{"formula": "KRbI2O6", "sg": "Pm", "xc": "DFT-PBEsol", "direction-averaged optical dielectric constant": 4.021, "static refractive index n(0) averaged over directions": 2.005}
{"formula": "monoclinic Na2SnCl5F", "sg": "Cm", "xc": "r²SCAN+D3(BJ)-ATM", "direction-averaged optical dielectric constant": 2.744, "static refractive index n(0) averaged over directions": 1.656}
{"formula": "cubic strontium hafnium oxide", "case": "under 10 GPa", "xc": "HLE16", "direction-averaged optical dielectric constant": 3.983, "static refractive index n(0) averaged over directions": 1.996, "refractive index difference ne − no": 0.000}
{"formula": "LiScAlBiO6", "sg": "R3", "case": "+3% uniaxial strain along [1-100], other dimensions held", "xc": "SOGGA", "remark": "doubtful", "direction-averaged optical dielectric constant": 5.274, "static refractive index n(0) averaged over directions": 2.297}
{"formula": "Cs2PdTe2", "sg": "Immm", "xc": "DFT-r2SCAN", "remark": "doubtful", "direction-averaged optical dielectric constant": 6.480, "static refractive index n(0) averaged over directions": 2.546}
{"formula": "monoclinic SnZrGe2O7", "sg": "C2", "xc": "DFT-PBEsol", "direction-averaged optical dielectric constant": 4.622, "static refractive index n(0) averaged over directions": 2.150}
{"formula": "cubic MgZn3Se4", "sg": "P-43m", "case": "using the MgZn3S4 cell parameters", "xc": "DFT-r2SCAN", "direction-averaged optical dielectric constant": 5.779, "static refractive index n(0) averaged over directions": 2.404, "refractive index difference ne − no": 0.000}
{"formula": "rhombohedral In3Al2P4Sb", "sg": "R3m", "xc": "EV93", "remark": "doubtful", "direction-averaged optical dielectric constant": 9.288, "static refractive index n(0) averaged over directions": 3.048}
{"formula": "monoclinic Cs2InGaSe4", "sg": "C2", "xc": "HLE16", "direction-averaged optical dielectric constant": 3.393, "static refractive index n(0) averaged over directions": 1.842}
{"formula": "cubic Rb6OTe2", "sg": "Fm-3m", "xc": "DFT-PBEsol", "direction-averaged optical dielectric constant": 4.416, "static refractive index n(0) averaged over directions": 2.102, "refractive index difference ne − no": 0.000}
{"formula": "MgSiO3", "sg": "Ibam", "xc": "r²SCAN+D3(BJ)", "direction-averaged optical dielectric constant": 2.292, "static refractive index n(0) averaged over directions": 1.514, "experiment": "MgSiO3 (Pbca): electronic permittivity = 2.69 (along b, 60 K, polarised infrared reflectance); MgSiO3 (clinoenstatite): refractive index = 1.66 (at 589 nm, single value)"}
{"formula": "orthorhombic cadmium difluoride", "sg": "Pnma", "xc": "DFT-r2SCAN", "direction-averaged optical dielectric constant": 2.849, "static refractive index n(0) averaged over directions": 1.688, "experiment": "CdF2 (Fm-3m): electronic permittivity = 2.4, refractive index = 1.56 (at 589 nm, 298 K)"}
{"formula": "orthorhombic Al2S2Se", "sg": "Imm2", "xc": "DFT-PBEsol", "remark": "doubtful", "direction-averaged optical dielectric constant": 5.513, "Tr(κL)/3 at room temperature [W m-1 K-1]": 11.07, "isotopically pure lattice thermal conductivity κ_pure at room temperature, averaged over x, y and z [W m-1 K-1]": 11.44, "static refractive index n(0) averaged over directions": 2.348}
{"formula": "trigonal CsYSnCl6", "sg": "P312", "case": "-2.25% biaxial strain parallel to (0001), zero out-of-plane strain", "xc": "DFT-PBEsol", "direction-averaged optical dielectric constant": 3.017, "static refractive index n(0) averaged over directions": 1.737, "refractive index difference ne − no": -0.160}
{"formula": "monoclinic Ba5Sb2P2", "sg": "Cc", "xc": "DFT-PBEsol", "remark": "doubtful", "direction-averaged optical dielectric constant": 11.25, "static refractive index n(0) averaged over directions": 3.353}
{"formula": "rhombohedral Ba4N2HI", "sg": "R-3m", "case": "using the Ba4N2HBr cell parameters", "xc": "DFT-PBEsol", "remark": "doubtful", "direction-averaged optical dielectric constant": 6.922, "static refractive index n(0) averaged over directions": 2.631}